Calculations on Rb$_3$Nd$_2$DySe$_6$ in C2/m with r2SCAN+rVV10 yield a hole effective mass along the a axis of 0.55 mₑ, a m*$_h$,b of 0.55 mₑ and a hole effective mass perpendicular to the ab plane of 3.2 mₑ.
Calculations on sulvanite-type Cu$_3$TaSe$_4$ in P$\bar{4}$3m with HSEsol yield a computed minimum direct band gap of 3.04 eV, a computed E$_g$ (with SOC) of 2.42 eV, a D$_{calc}$ of 6.33 g/cm³ and an energy relative to competing phases of -106 meV/atom. Experiment gives Cu3TaSe4 (P-43m) a band gap of 2.35 eV.
With r2SCAN+rVV10, we obtain for Y(0001) deposited on B-terminated ScB$_2$(11$\bar{2}$1) an interfacial cleavage energy of 3.96 J/m², a work of adhesion (lesser of the work of separation and twice the metal surface energy) of 2.42 J/m², an equilibrium contact angle of 0 ° and an equilibrium interfacial distance d$_0$ of 1.65 Å.
With HSE06 + SOC, we obtain for p-type conduction in Mg$_2$C$_3$ in C2/m a Seebeck coefficient (1e+18 cm⁻³ doping, 300 K) of 579 μV K⁻¹, a Seebeck coefficient (1e+19 cm⁻³ doping, 300 K) of 381 μV K⁻¹, a Seebeck coefficient (1e+20 cm⁻³ doping, 300 K) of 190 μV K⁻¹ and a Seebeck coefficient (1e+21 cm⁻³ doping, 300 K) of 100 μV K⁻¹.
Calculations on ordered Zr$_{0.5}$Ti$_{0.5}$Fe$_2$ in F$\bar{4}$3m with r2SCAN yield a formation energy from the elements of -0.21 eV atom⁻¹.
With r2SCAN, we obtain for TaW4Ir5 in P4/mmm a ρλ product along the least favorable axis of 13.3 ×10⁻¹⁶ Ω m².
Calculations on amorphous 82.4SiO$_2$–10.6Al$_2$O$_3$–7.1Y$_2$O$_3$ (mol%) with HSE06 (remark: a learned potential made the glass) yield a computed energy gap including band tails of 6.007 eV.
With r2SCAN+rVV10 with HSE06 band edges, we obtain for P63/m Si3N4(0001) on Fd-3m C(111) a valence-band offset (Si$_3$N$_4$ minus C) of -1.44 eV and a conduction-band offset (Si$_3$N$_4$ minus C) of -0.96 eV. Measurements on the interface of C with Si3N4 find a valence band offset of 2.7 eV (C's edge is the higher, film, C is epitaxial graphene on 6H-SiC, XPS).
With r2SCAN+rVV10, we obtain for PdSiTe$_2$(211) surface in I$\bar{4}$2d a surface formation energy of 0.24 J/m².
Calculations on Mn$_3$Ga$_2$Al in Cmmm with r2SCAN yield a computed band gap of 0.00 eV.
Calculations on HfPd$_6$Cu in P4/mmm with r2SCAN yield a magnitude of C$_Q$(Cu) of 3.04 MHz and a position of the highest-frequency peak in the copper NQR spectrum of 1.52 MHz.
With HSE06, we obtain for ε-Ag$_3$Sn in Pmmn ([010] axis strained uniaxially by -1.5%) a strain energy of 1.120 meV/atom and a uniaxial stress (tension positive) of -1.361 GPa.
Calculations on SrMg$_2$Ir$_2$B in P4/mmm with r2SCAN yield a ρλ product along the least favorable axis of 18.3 ×10⁻¹⁶ Ω m².
Calculations on potassium replacing cesium in Cs$_2$NaErF$_6$ in I4/mmm (1 in every 6 substituted) with PBEsol (remark: not the ground state) yield a largest atomic spin magnetic moment of 2.896 μB.
With r2SCAN+rVV10, we obtain for Cs$_2$TlCl$_5$ in Pnma an energy spacing of the two uppermost valence bands of 0.00 eV.
Calculations on Ta$_2$Ni$_2$Pt in P4/mbm with r2SCAN yield a volume-specific absorption cross-section σ$_{abs}$/V of a small sphere in H₂O (400–700 nm) of 8.6 μm²/μm³ and a volume-specific absorption cross-section σ$_{abs}$/V of a small sphere in H₂O (700–1350 nm) of 4.8 μm²/μm³.
Calculations on Ru(0001) deposited on Sn-terminated Zr$_2$SnC(0001) with r2SCAN+rVV10 yield an interfacial cleavage energy of 3.71 J/m², a work of adhesion (lesser of the work of separation and twice the metal surface energy) of 3.71 J/m², an equilibrium contact angle of 82 ° and an equilibrium interfacial distance d$_0$ of 2.30 Å.
With TASK, we obtain for KLaPdO$_3$ in C2/m a TASK-calculated energy separation between the lowest direct gap and the fundamental gap of 0.61 eV.
Calculations on the (010) surface of NaTlS3 in Cm with r2SCAN+rVV10 yield a surface formation energy of 0.40 J/m².
Calculations on Li$_2$BeCl$_4$ in Pnma with r2SCAN yield a highest lattice vibrational frequency of 641 cm⁻¹, a highest Γ-point LO phonon wavenumber of 641 cm⁻¹, a phonon band centre of 235 cm⁻¹, a θ$_D$ (from mean phonon frequency) of 450 K, a largest frequency gap in the phonon band structure of 126 cm⁻¹ and a phonon zero-point energy E$_{ZP}$ of 43.6 meV/atom.
With r2SCAN+rVV10 with HSE06 band edges, we obtain for Fm$\bar{3}$m Al(110) on top of Cmce BaB$_2$Se$_6$(001) (remark: this method failed a lab check: a barrier's change between two metals on one substrate) an n-SBH of 1.09 eV and a p-SBH of 1.50 eV.
With HSE12, we obtain for Ta$_4$Nb$_2$Mo in Cmmm a mean atomic volume of 18.0 Å^3/atom.
With r2SCAN, we obtain for ScZrZn$_2$Ga$_2$ in P$\bar{3}$m1 a ρλ product along the least favorable axis of 26.0 ×10⁻¹⁶ Ω m².
Calculations on Sc4Ag3Ga in R-3m with r2SCAN yield an intraband plasma frequency of 4.47 eV, a Fermi-surface rms average of v$_F$ of 4.62 ×10⁵ m/s, a resistivity–mean free path product (ρλ) of 11.8 ×10⁻¹⁶ Ω m², a minimum plasma frequency of 4.33 eV, a maximum Drude plasma frequency of 4.54 eV and a product of resistivity and electron mean free path along the most favourable axis of 11.4 ×10⁻¹⁶ Ω m².
Calculations on Ag$_5$(PO$_4$)Te in P4/nmm with r2SCAN yield a mean vibrational wavenumber of the Ag sublattice of 84 cm⁻¹, a mean vibrational wavenumber of the P sublattice of 600 cm⁻¹, a mean vibrational wavenumber of the O sublattice of 471 cm⁻¹ and a mean vibrational wavenumber of the Te sublattice of 111 cm⁻¹.
Calculations on Ni$_2$Ge$_3$O$_8$(100) surface in C2/m (Ni-terminated, with 2 O beneath) with r2SCAN+U yield a surface formation energy of 0.69 J/m².
With r2SCAN, we obtain for Sc2Nb2C3 in C2/m a modulus of rigidity (G) of 122 GPa, a Young's modulus of 293 GPa, a transverse contraction ratio of 0.20, a D$_{calc}$ of 5.41 g/cm³, a bulk modulus (K) of 159 GPa and a universal elastic anisotropy index of 0.37.
Calculations on a Rh$_2$P/c-BN(001) Schottky contact with r2SCAN yield an interface energy E$_{int}$ of 4.78 J/m².
With HSE06, we obtain for Rb$_2$AgPdF$_6$ in Fm$\bar{3}$m a computed energy gap for one spin direction of 3.37 eV.
Calculations on BiPSe3 in P21/m with r2SCAN yield a hole effective mass m$_h$* harmonically averaged over directions of 0.269 mₑ.
With r2SCAN, we obtain for Ac$_2$SbH$_3$ in C2/m a m$_e$* of 0.46 mₑ.
With r2SCAN+rVV10, we obtain for Tl2PaI2Cl4 in C2/m an absolute value of the spin moment μ$_S$ at the Pa site (SOC included) of 0.85 μB and a net spin moment μ$_S$ from a spin-orbit calculation of 0.93 μB per formula unit.